DFT results

## Ti-Rh-Cu compound TiRhCu2 (I4/mmm)
MACE-MPA-0 (machine-learned potential) results
min. optical phonon freq. at Γ (imag. as negative): 152.4 cm⁻¹

## tellurobismuthite (Bi2Te3), electrons
r2SCAN + spin-orbit coupling results
remark: The undoped crystal's own electrons and holes change the coefficient by 10 μV/K or more up to 10¹⁹ per cm³ at 300 K, up to 10¹⁹ at 600 K and up to 10²⁰ at 900 K, and the second set's often at heavier doping and lower temperature too. Those values, of which some even have their sign reversed, hang on the gap, and on giving electrons and holes the same relaxation time. r2SCAN usually makes a gap too narrow. HSE06 gives these bands a gap of 0.09 eV
peak τ-scaled power factor σS²/τ at 600 K under the constraint abs(S) ≥ 100 μV K⁻¹: 10 ×10¹⁰ W/(m K² s)
peak τ-scaled power factor σS²/τ at 900 K under the constraint abs(S) ≥ 100 μV K⁻¹: 15 ×10¹⁰ W/(m K² s)

## a-As–Se–S (37 at.% As, 24 at.% Se and 39 at.% S)
r2SCAN+rVV10 results
remark: a learned potential made the glass
vibrational specific heat (harmonic, T = 500 K): 0.408 J/g·K
vibrational specific heat (harmonic, T = 600 K): 0.412 J/g·K

## nickel tin fluoride NiSn3F9 (Cc)
r2SCAN+U results
maximum integrated spin magnetization within an atomic sphere: 1.74 μB
mean spin splitting ⟨ΔE_s⟩ of the filled bands (topmost 1 eV): 0.019 eV
mean spin splitting ⟨ΔE_s⟩ of the empty bands (lowest 1 eV): 0.018 eV
ΔE (lowest non-altermagnetic order minus lowest altermagnetic order): -0.4 meV per magnetic atom

## CeThO4 (P4/mmm)
r2SCAN + spin-orbit coupling results
r2SCAN E_g w/ SOC: 1.81 eV

## La2YAu (Imm2)
DFT (r2SCAN) results
average volume of lanthanum atoms by Bader partitioning: 31.4 Å³
average volume of yttrium atoms by Bader partitioning: 25.3 Å³
average volume of gold atoms by Bader partitioning: 36.7 Å³

## bismuth oxide Bi4O7 (P-1)
hybrid DFT (HSE06) results
calculated E_g^dir: 2.54 eV
calculated electronic band gap E_g with SOC included: 2.34 eV
calculated density: 9.12 g/cc
formation energy with respect to competing phases: 4 meV/atom
measured: band gap = 1.82 eV (powder, UV-vis diffuse reflectance), band gap = 1.89 eV (optical gap quoted from earlier work)

## cubic Bi4Si3O12(100) covered by fcc Pt(100)
r2SCAN+rVV10 with HSE06 band edges results
remark: this method failed a lab check: a barrier's change between two metals on one substrate
electron injection barrier: 3.03 eV
hole injection barrier: 1.80 eV

## monoclinic ZrO2, niobium–calcium defect pair (Nb_Zr–Ca_Zr)
hybrid DFT (HSE06) results
remark: the host may rearrange around Ca_Zr–Nb_Zr(+1); shallow levels aren't counted
highest stable charge state: 1 e

## Sr2PtGa (P21/m)
DFT (r2SCAN) results
J_s: 0.031 T
spin polarization P at the Fermi energy: -7 %

## ordered Na0.5Li0.5PO3 (C2/c)
DFT (r2SCAN) results
n(P 3p) per atom summed over filled states: 1.2
centre of gravity of the occupied P 3p states with respect to the top of the valence band: -5.32 eV
n(O 2p) per atom summed over filled states: 5.1
centre of gravity of the occupied O 2p states with respect to the top of the valence band: -2.48 eV

## GeIBr (P3m1)
r2SCAN+rVV10 results
formation energy relative to the convex hull: 10 meV/atom
crystal binding energy relative to isolated atoms: 2.76 eV/atom
calculated density: 4.81 g/cc
E_form (SOC): -0.416 eV/atom

## zirconium iridium silicide ZrIrSi (P-62m)
DFT (r2SCAN) results
density of states at the Fermi level: 0.46 per eV per atom

## Mg-Pd-Pt compound Mg2Pd2Pt3 (C2/m)
DFT (r2SCAN) results
remark: metallic, and in good metals electrons carry most of the heat
B/G: 2.72
longitudinal speed of sound: 4.33 km/s
transverse wave speed c_T: 2.15 km/s
mean acoustic wave velocity: 2.41 km/s
Debye temp.: 289 K
amorphous limit of the lattice thermal conductivity: 0.78 W/m-K

## cryolite-type ScNa3Cl6
DFT (r2SCAN) results
d_NN(Sc–Cl): 2.48 Å
d_NN(Na–Cl): 2.72 Å

## C17H19NO2 (P21)
r2SCAN+rVV10 results
V_zz(N): -5.85 ×10²¹ V/m²
η of the EFG at N: 0.29
size of the N NMR quadrupolar coupling C_Q: 2.89 MHz
highest-frequency N NQR line: 2.38 MHz

## cesium potassium copper chloride Cs2KCu2Cl6 (C2/m)
DFT (r2SCAN) results
mean-field critical temperature: 43 K
Θ_CW: 43 K
energy span of the magnon dispersion: 87 meV

## orthorhombic ScSi(001) deposited on rhombohedral Bi2Te2Se(0001)
r2SCAN+rVV10 results
d_min (film–substrate): 2.94 Å

## Ti5WRu4 (P4/mmm), at 8 GPa
WC results
density of states N(E) averaged over approximately E_F ± 0.2 eV: 0.466 states/eV per atom

## InWO2 (C2/m)
r2SCAN+U results
remark: metallic, and in good metals electrons carry most of the heat
B/G: 4.00
longitudinal speed of sound: 3.67 km/s
transverse wave speed c_T: 1.59 km/s
mean acoustic wave velocity: 1.80 km/s
Debye temp.: 218 K
amorphous limit of the lattice thermal conductivity: 0.63 W/m-K

## rubidium indium arsenide RbIn2As2 (C2/m), (11-1)-oriented surface
r2SCAN+rVV10 results
γ_surf: 0.42 J/m^2

## strontium dysprosium rhodium oxide Sr3DyRhO6 (R-3c)
r2SCAN+rVV10 results
remark: 4f moments left out
magnetic moment per atom: 0.00 μB per atom

## Ti4SiP (P4/mcc)
DFT (r2SCAN) results
volume: 15.0 A^3/atom

## cubic perovskite MnCaO3
SCAN+rVV10 results
remark: not the ground state
maximum local spin moment: 2.540 μB
measured: MnCaO3 (perovskite, Pnma): ordered moment = 2.6 μB (for Mn, neutron diffraction)